PBEsol on HSE06 bands + spin-orbit coupling predicts that the sodium indium selenide NaInSe₂ [R3̄m, rhombohedral] has a spherically averaged electron mobility μn (300 K) of 79.70 cm2/V·s, a basal-plane electron mobility at 300 K of 87.66 cm2/V·s, an electron mobility along the c axis at 300 K of 63.79 cm2/V·s, a mean electron mobility in the plane of strain at 300 K of 87.66 cm2/V·s, an electron mobility perpendicular to the strained plane at 300 K of 63.79 cm2/V·s and an isotropically averaged hole mobility (T = 300 K) of 10.74 cm2/V·s.
r²SCAN+U gives Ac2AlTiO6 [R-3] a calculated bandgap of 1.3 eV.
r2SCAN meta-GGA predicts that the lithium gadolinium silicide LiGdSi [P6̄2m, hexagonal] has a net spin moment of 0.8 μB per atom.
HSE06@PBE predicts that the (110) surface of Na4H3F [P4/mmm] (9.5 Å film) has a calculated bandgap of 4.3 eV.
r²SCAN+U gives the palladium chromium fluoride PdCrF₆ [I4/m, tetragonal] a density of 4.05 g/cm3 and a decomposition energy (negative if stable) of 93 meV/atom.
r2SCAN meta-GGA predicts that CoCO3 [R-3c] has a calculated smallest direct band-gap energy Eg,dir of 1.75 eV.
r²SCAN+rVV10 gives GaGeAsSe [P3̄m1, trigonal] a formation energy per atom of -0.4 eV atom⁻¹.
r2SCAN meta-GGA predicts that Lu2TeO6 [P2/c] has a formation energy per atom of -2.7 eV atom⁻¹.
DFT (PBEsol) gives wurtzite AlP [P63mc] a min. optical phonon freq. at Γ (imag. as negative) of 99.07 cm^-1, an orientationally averaged electronic relative permittivity εr,∞ of 8.386, an isotropically averaged refractive index n(λ → ∞) of 2.896 and an optical anisotropy Δn (ne − no) of 0.065. In experiments on AlP (F-43m), the electronic permittivity is 7.56. In experiments on AlP (zincblende, F-43m), the refractive index is 3 (300 K).
DFT (PBEsol) gives the hafnium tungsten titanium carbide HfWTiC [P6̄m2, hexagonal] an electronic DOS in a window of about ±0.2 eV centered on the Fermi energy of 0.964 states/eV per atom.
PET-MAD-S 1.6 (machine-learned potential) gives the magnesium zinc oxide MgZnO₂ [R3m, rhombohedral] (ε_biax = +1.5% in the (0001) plane, all other strains zero) a min. optical phonon freq. at Γ (imag. as negative) of 126.4 cm^-1.
r²SCAN+rVV10 predicts that (NH₄)₂(I₂)I₂ [C2/m, monoclinic] has a density of 3.18 g/cm3, a decomposition energy (negative if stable) of 31 meV/atom and a crystal binding energy relative to isolated atoms of 2.82 eV atom⁻¹.
LAK predicts that GaBPSb [P3m1, trigonal] has an atomic volume of 20 Å^3/atom.
r²SCAN+rVV10 gives intermetallic FeNi₂Pt [P4/mmm, tetragonal] a density of 12.60 g/cm3, a decomposition energy (negative if stable) of 65 meV/atom, a crystal binding energy relative to isolated atoms of 5.39 eV atom⁻¹ and a total DOS at the Fermi energy of 0.62 per eV per atom.
r2SCAN meta-GGA predicts that LuMnRh2 [Fm-3m] has a density of 11.13 g/cm3, a decomposition energy (negative if stable) of -6 meV/atom, a crystal binding energy relative to isolated atoms of 5.34 eV atom⁻¹ and a total DOS at the Fermi energy of 0.50 per eV per atom.
r2SCAN meta-GGA gives C15 NbCr2 [Fd-3m] a shear modulus of 63 GPa and a Young's modulus (Y) of 175 GPa. When NbCr2 (Fd-3m) is measured, the shear modulus is 79.6 GPa (experiment quoted from Chu et al. 1995) and the Young's modulus is 214.1 GPa (experiment quoted from Chu et al. 1995).
DFT (PBEsol) predicts that SrCd [Pm-3m] has a λep of 0.343 and a mean free path le of conduction electrons at 300 K of 7.946 nm.
r²SCAN+rVV10 gives the silver ruthenium fluoride AgRuF₇ [Imma, orthorhombic] an atomic volume of 15 Å^3/atom. In experiments on AgRuF7 (P21/c), the volume is 14.41 Å³/atom (diffraction).
r2SCAN meta-GGA predicts that hafnium dinitride [I4/mcm, tetragonal] has a density of 11.74 g/cm3, a decomposition energy (negative if stable) of 495 meV/atom, a crystal binding energy relative to isolated atoms of 6.28 eV atom⁻¹ and a total DOS at the Fermi energy of 0.11 per eV per atom.
DFT (PBEsol) predicts that the strontium magnesium zinc fluoride Sr₂MgZnF₈ [P4/mmm, tetragonal] (2/2 superlattice) has a density of 4.445 g/cm3, a nearest-neighbor distance averaged over all atoms of 2.273 Å, a lattice parameter a of 3.761 Å, a lattice parameter c of 22.02 Å, a Mg–neighbour distance averaged over the 8 closest atoms of 2.243 Å and a Zn–neighbour distance averaged over the 8 closest atoms of 2.244 Å.
r2SCAN meta-GGA predicts that Cs2Zn3GeSb4 [C222] has a density of 5.36 g/cm3, a decomposition energy (negative if stable) of 39 meV/atom, a crystal binding energy relative to isolated atoms of 2.28 eV atom⁻¹ and a total DOS at the Fermi energy of 0.31 per eV per atom.
r2SCAN meta-GGA gives the cesium manganese cobalt phosphide CsMn₃CoP₃ [Pmm2, orthorhombic] an atomic volume of 20 Å^3/atom.
perturbation theory (r²SCAN) gives the lanthanum aluminum hydride LaAlH₆ [R3̄, rhombohedral] (temperature: 300, bands: hse06, carriers: holes, doping: 19) an electronic dielectric constant supplied to AMSET of 5.6.
DFT (PBE) predicts that a (100) film of WGeSi (about 8 Å thick, with Sn for the outermost Ge) has a nearest-neighbor distance averaged over all atoms of 2.612 Å, a thickness between the outermost atoms of 7.488 Å and a nearest-neighbor distance between a substituted site and the rest of the film of 2.798 Å.
DFT (PBE) predicts that Ta5Mo2Re [P4/mmm] has a formation energy per atom of -0.2 eV atom⁻¹.
r²SCAN+rVV10 gives the potassium nickel palladium carbide K₄NiPdC₄ [P3̄m1, trigonal] a bulk modulus K of 40 GPa.
DFT (PBE) predicts that H₃POF₆ [R3, rhombohedral] has a density of 1.90 g/cm3, a decomposition energy (negative if stable) of -14 meV/atom and a crystal binding energy relative to isolated atoms of 3.87 eV atom⁻¹.
DFT (PBEsol) gives InGaN2 [I-42d] a Debye temperature from elastic constants of 472.9 K.
the study of a defect (r²SCAN, against HSE06's band edges) gives interstitial H in Cu3NbTe2S2 [Cmm2] a defect formation energy for a midgap Fermi level, minimized over the allowed atomic chemical potentials of 2.00 eV.
PET-OMat-S (machine-learned potential) predicts that Si₂CSn [Fmm2, orthorhombic] (ε_[001] = +1%, uniaxial) has a total energy per atom referenced to zero strain of 0.866 meV/atom and a uniaxial stress (+ tensile, − compressive) of 1.503 GPa.
G0W0 from r²SCAN gives the rubidium zirconium bromide Rb₂ZrBr₆ [Fm3̄m, cubic] an offset of the lowest direct bandgap above the fundamental bandgap in one-shot GW before excitonic corrections of 0.00 eV.
r2SCAN meta-GGA predicts that Th3P4-type Th₃Sb₄ has a density of 9.27 g/cm3, a decomposition energy (negative if stable) of -88 meV/atom and a crystal binding energy relative to isolated atoms of 5.11 eV atom⁻¹.